Computed values

Ag2 B2 S2 Se1 Te1 in No. 5 / PET-OMAD-S (machine-learned potential) / mean atomic volume 17.9 A^3/atom
In4 S1 Se3 in No. 160 / HSE06+D3(BJ) / mean atomic volume 27.4 A^3/atom
Cs1 K2 Te6 in No. 12 / r2SCAN+rVV10 / mean atomic volume 39.9 A^3/atom
Au1 Cu6 Pd1 in No. 123 / r2SCAN / mean atomic volume 12.7 A^3/atom
W<sub>0.744</sub>Sn<sub>0.256</sub>S<sub>2</sub> in No. 160, random alloy / r2SCAN+rVV10 (remark: The semilocal gap was 0.10 eV narrower at other k-points than at the end members' valleys, so the gap is too wide by about that) / mean atomic volume 19.5 A^3/atom
hexagonal WO3 in P6/mmm, +1% biaxial strain in the (11-20) plane / PBEsol / mean atomic volume 15.3 A^3/atom; vs observed: unstrained WO3 (P6/mmm): volume = 14.99 Å³/atom (diffraction)
Hf1 S1 Se1 in No. 156, -1% (0001) biaxial strain / PET-OMAD-S+D3(BJ) (machine-learned potential) / mean atomic volume 21.0 A^3/atom
Rb4CaBr6 in R-3c / r2SCAN+rVV10 / mean atomic volume 36.5 A^3/atom
Mo4 O18 Rb6 U1 in No. 15 / r2SCAN / mean atomic volume 19.1 A^3/atom
Ca1 Pd1 Sr3 in No. 107 / PBEsol / mean atomic volume 41.5 A^3/atom
In3AlP2As2 in Amm2 / r2SCAN / mean atomic volume 25.6 A^3/atom
Te2 Ti3 in No. 139 / BEEF-vdW / mean atomic volume 22.6 A^3/atom
Bi2 S5 Si1 in No. 2 / r2SCAN+rVV10 / mean atomic volume 26.4 A^3/atom
Ca1 Mo3 S4 in No. 2 / r2SCAN+rVV10 / mean atomic volume 18.9 A^3/atom
cesium nitrate in No. 59 / r2SCAN / mean atomic volume 17.6 A^3/atom; vs observed: CsNO3 (P31): volume = 18.00 Å³/atom (diffraction)
Ru3AsP in P3m1, 1 + 1 superlattice / PET-OMAD-S (machine-learned potential) / mean atomic volume 14.3 A^3/atom
La3YO in Pm-3m / LDA / mean atomic volume 26.3 A^3/atom
CaAg2Zn10 in Fmmm / r2SCAN / mean atomic volume 16.2 A^3/atom
Hf2 Os1 W1 in No. 225 / r2SCAN / mean atomic volume 17.5 A^3/atom
CaLa2Ir in R3m / r2SCAN / mean atomic volume 37.9 A^3/atom
Al1 Au1 S2 in No. 166 / WC / mean atomic volume 19.3 A^3/atom
C3 Hf2 S1 Zr2 in No. 35, 2/2 superlattice / PBEsol / mean atomic volume 13.6 A^3/atom
K1 Rb1 Se5 in No. 8 / r2SCAN+rVV10 / mean atomic volume 29.3 A^3/atom
La2Pt2Au3 in C2/m / r2SCAN / mean atomic volume 22.1 A^3/atom